{"compound": "PbAg2TeSe2", "space_group": "#36", "method": "HSE06+D3", "remark": "without spin-orbit coupling", "calculated band gap [eV]": 0.07}
{"compound": "CsPO3", "space_group": "#62", "method": "hybrid DFT (HSE06)", "calculated band gap [eV]": 6.65}
{"compound": "wurtzite BeO", "system": "+2% equibiaxial strain in (10-10)", "experiment": "unstrained BeO (P63mc): band gap 10.6 eV", "method": "DD-RSH-CAM", "calculated band gap [eV]": 11.48}
{"compound": "NbBiBa2O6", "space_group": "#12", "system": "uniaxial ε_[001] = +1.6%, ε⊥ = 0", "experiment": "NbBiBa2O6 (double perovskite, R-3): band gap 2.8 eV (film, 300 K, UV-vis-NIR absorption)", "method": "revM06", "calculated band gap [eV]": 4.94}
{"compound": "tetradymite-type Sb2Te2Se", "experiment": "band gap 0.34 eV (296 K, optical transmission)", "method": "hybrid DFT (HSE06)", "calculated band gap [eV]": 0.35}
{"compound": "BiSbOSe2", "space_group": "#129", "method": "hybrid DFT (HSE06)", "calculated band gap [eV]": 0.14}
{"compound": "LaAsS3", "space_group": "#33", "method": "r²SCANh", "calculated band gap [eV]": 1.89}
{"compound": "Ba2Cu2Cd2S5", "space_group": "C2/m", "system": "(100) surface, 6.6 Å film", "experiment": "bulk Ba2Cu2Cd2S5 (C2/m): band gap 2.21 eV (UV-vis diffuse reflectance)", "method": "hybrid DFT (HSE06)", "calculated band gap [eV]": 2.07}